First-principles data

| crystal | symmetry | case | method | remark | highest zone-center phonon [cm-1] | experiment |
|---|---|---|---|---|---|---|
| PtSe | P4_2/mmc | - | DFT (PBEsol) | without LO-TO splitting | 284 | - |
| orthorhombic platinum monosilicide | Pnma | +3% (100) biaxial strain, out-of-plane dimension fixed | DFT (r2SCAN) | without LO-TO splitting | 384 | - |
| Hf2NiSn3 | R-3m | - | hybrid DFT (HSE06) | without LO-TO splitting | 257 | - |
| AuNi3 | Pm-3m | - | AM05 | without LO-TO splitting | 258 | - |
| SnHgS2 | P3m1 | +1.5% axial strain in the [11-20] direction | hybrid DFT (HSE06) | without LO-TO splitting | 355 | - |
| AgZn2AlSe4 | I-42m | - | DFT (r2SCAN) | without LO-TO splitting | 361 | - |
| ZrWV4 | F-43m | - | DFT (PBEsol) | without LO-TO splitting | 353 | - |
| C6H4N10S2Zn | C2/c | - | r2SCAN+rVV10 | without LO-TO splitting | 3266 | - |
| Na2AcYS4 | P2/m | pressure: 6 GPa | PET-MAD-S 1.6 (machine-learned potential) | without LO-TO splitting | 322 | - |
| In2Al2AsBi3 | P3m1 | - | PBEsol+SOC | without LO-TO splitting | 323 | - |
| 9R-BaRuO3 | R-3m | - | r2SCAN, harmonic | without LO-TO splitting | 640 | highest zone-centre phonon = 625 cm⁻¹ (9-layer polytype, single crystal, 300 K, Raman scattering) |
| Mg4Te2I3Br | Cm | - | r2SCAN+D3(BJ)-ATM | without LO-TO splitting | 294 | - |
| MgBeZn2Te4 | R3m | - | HISS | without LO-TO splitting | 484 | - |
| CaLa2SnN | P4/mmm | - | hybrid DFT (HSE06) | without LO-TO splitting | 302 | - |
| Rh2CuGe | Fm-3m | - | PET-OMAD-S (machine-learned potential) | without LO-TO splitting | 226 | - |
| Mn3SnC | Pm-3m | - | DFT (r2SCAN) | without LO-TO splitting | 555 | - |
| YAl2B2N5 | Imm2 | - | hybrid DFT (HSE06) | without LO-TO splitting | 944 | - |
| Z phase (NbCrN) | - | -1% axial strain in the [001] direction | DFT (r2SCAN) | without LO-TO splitting | 592 | - |
| wolframite nickel tungsten oxide | - | -0.75% (010) biaxial strain | DFT (r2SCAN) | not the ground state; without LO-TO splitting | 882 | unstrained NiWO4 (wolframite, monoclinic, P2/c): highest zone-centre phonon = 891 cm⁻¹ (powder, Raman) |
| Cs3AuCl2 | I4/mmm | - | N12 | without LO-TO splitting | 137 | - |
| CrIrTe | Cmcm | shear strain of +1.2% between the [010] and [001] directions | r2SCAN+D3(BJ) | without LO-TO splitting | 350 | - |
| Cs2Te5 | Cmcm | - | r2SCAN+rVV10 | without LO-TO splitting | 172 | - |
| TaTiNbAu | P4mm | - | SOGGA11 | without LO-TO splitting | 243 | - |
| C8H18N2O4 | C2/m | - | HSE06+D3(BJ) | without LO-TO splitting | 3170 | - |